Computed values

When V4WC4 (I4/m) is calculated with GFN1-xTB (tight binding), the lowest optical phonon frequency at Γ (imaginary shown as negative) is 140.6 cm^-1.
We ran r2SCAN and r2SCAN+rVV10 on Mg₂CdZnSe₄ (I-42m, tetragonal) (remark: signs depend on the cell's orientation) and found that its electronic contribution to the electro-optic coefficient r63 is 1.54 pm/V and its electronic contribution to the electro-optic coefficient r41 is 1.59 pm/V.
When Sr₂HoTaO₆ (P2₁/c, monoclinic) is calculated with r2SCAN meta-GGA (remark: 4f levels left out), the slope of Eg versus pressure is 14.4 meV/GPa, the calculated volumetric deformation potential of the energy gap is -2.22 eV, the calculated derivative of the smallest direct gap with respect to ln V is -2.71 eV and the bulk modulus is 154 GPa.
We ran r2SCAN + SOC on conduction electrons in CdPtF₆ (R-3, rhombohedral) and found that its max. power factor/τ (T = 300 K) is 20 ×10¹⁰ W/(m K² s), its max. power factor/τ (T = 600 K) is 34 ×10¹⁰ W/(m K² s) and its max. power factor/τ (T = 900 K) is 38 ×10¹⁰ W/(m K² s).
When Ba₃Mn₂ZrO₉ (P6₃/mmc, hexagonal) is calculated with r2SCAN+U, the magnetization M is 0.00 μB per atom.
When In2SeS (P4/nmm) (4 + 4 superlattice) is calculated with SG4, the average volume per atom is 23.1 Å^3/atom.
We ran r2SCAN meta-GGA on Cu₁₀Fe₂Sb₄S₁₃ (I-42m, tetragonal) and found that its energy above hull (E_hull) is 71 meV atom⁻¹, its cohesive energy of the solid is 3.64 eV atom⁻¹, its D_calc is 4.96 g/cm3 and its formation energy per atom including spin-orbit coupling is -0.299 eV atom⁻¹.
When t-ZrO₂(100) deposited on orthorhombic InBr(110) is calculated with r2SCAN+rVV10, the ideal work of separation is 0.96 J/m², the shortest nearest-neighbour distance across the interface is 2.21 Å and the interfacial dipole shift is -0.64 eV.
When BCl₃ (P6₃/m, hexagonal) (scheme: MBD, parts: molecules) is calculated with HSE06+MBD, the HSE06+MBD lattice energy is 28.1 kJ mol⁻¹.
When hexagonal InGaO₃ is calculated with r2SCAN meta-GGA, the cell length a is 3.321 Å and the c is 12.045 Å. Experiment gives it a = 3.31, c = 12.039 Å (diffraction).
We ran DD-RSH-CAM on a Li dopant on a Sr site in Sr₂LaGaO₅ (Fmmm, orthorhombic) (Wyckoff site 8g, x = 0.17, y = 0, z = 0) and found that its (1+/0) level relative to the valence band maximum is 1.57 eV, its (1+/0) level's depth below the conduction band minimum is 4.73 eV, its (0/1−) level relative to the valence band maximum is 1.76 eV and its (0/1−) level's depth below the conduction band minimum is 4.54 eV.
We ran SevenNet-l3i5 (machine-learned potential) on GdFe₂Si₂ (I4/mmm, tetragonal) (remark: without LO-TO splitting) and found that its highest-frequency Γ mode without LO–TO splitting is 396 cm^-1.
We ran HISS on SrAg₅ (F-43m, cubic) and found that its lowest optical phonon frequency at Γ (imaginary shown as negative) is 48.81 cm^-1.
We ran DFT (PBEsol) on the (10-10) surface of FeCo4Pt (P6/mmm) (13.8 Å film) and found that its work function is 4.45 eV.
When MgZrIn (Amm2, orthorhombic) is calculated with r2SCAN meta-GGA, the Re(ε) at 633 nm is 3.8 and the imaginary part of the relative permittivity at 633 nm is 17.
We ran r2SCAN meta-GGA on Ca₃Ag₃Au (R-3, rhombohedral) and found that its plasma energy ħω_p is 3.74 eV, its rms Fermi velocity ⟨v_F²⟩^(1/2) is 5.74 ×10⁵ m/s, its ρλ is 21.5 ×10⁻¹⁶ Ω m², its lowest Drude plasma frequency is 3.60 eV, its maximum Drude plasma frequency is 4.01 eV and its ρλ product along the best axis is 19.5 ×10⁻¹⁶ Ω m².
We ran HSE06 hybrid DFT on wurtzite CdO (P63mc) and found that its lowest optical phonon frequency at Γ (imaginary shown as negative) is 62.68 cm^-1.
When a neutral Sb-on-Cu antisite in Gd₃Cu₃Sb₄ (I-43d, cubic) (40-atom supercell) is calculated with r2SCAN meta-GGA, the calculated highest occupied to lowest unoccupied eigenvalue gap is 0.000 eV.
When Ca3Ag8 (C2/m) is calculated with r2SCAN meta-GGA, the ⟨q_Bader⟩(Ca) is 1.41 e and the ⟨q_Bader⟩(Ag) is -0.53 e.
When LuAl (Pm-3m, cubic) (ε_[001] = +0.8%, uniaxial) is calculated with HSE06 hybrid DFT, the average volume per atom is 21.8 Å^3/atom.
When a vacant P site in β-ZnP₂ (4e (0.38, 0.57, 0.72)) is calculated with HSE06 hybrid DFT (remark: further charges may be stable), the E_ZPL (electron capture, initial charge +1) is 0.93 eV, the relaxation energy E_rel (electron capture, initial charge +1) is 0.12 eV, the average phonon energy ⟨ħω⟩ for electron trapping at a defect of charge +1 is 41 meV, the Huang–Rhys factor S (lower bound, electron capture, q = +1) is 2.9, the classical electron capture barrier for charge state +1 is 1.39 eV and the PL peak position for radiative electron capture by the +1 charge state is 0.81 eV.
When Pb₂AuI₇ (P-1, triclinic) is calculated with r2SCAN + SOC (remark: The undoped crystal's own electrons and holes change the coefficient by 10 μV/K or more up to 10¹⁸ per cm³ at 600 K and up to 10¹⁹ at 900 K, and the second set's often at heavier doping and lower temperature too. Those values, of which some even have their sign reversed, hang on the gap, and on giving electrons and holes the same relaxation time. r2SCAN usually makes a gap too narrow. HSE06 gives these bands a gap of 1.29 eV), the thermopower of the undoped material at 600 K assuming DOS-proportional scattering is -493 uV/K and the thermopower of the undoped material at 900 K assuming DOS-proportional scattering is -395 uV/K.
We ran r2SCAN+rVV10 on antimonselite (Sb₂Se₃) and found that its effective mass of holes in the b direction is 0.43 m0, its m*h,a is 0.96 m0 and its c-axis hole effective mass is 1.5 m0.
We ran r2SCAN meta-GGA on Ti₄AsN₃ (P6₃/mmc, hexagonal) and found that its titanium 3d density of states at the Fermi energy per eV per titanium atom is 0.54, its arsenic 4s density of states at the Fermi energy per eV per arsenic atom is 0.015, its arsenic 4p density of states at the Fermi energy per eV per arsenic atom is 0.098 and its nitrogen 2p density of states at the Fermi energy per eV per nitrogen atom is 0.058.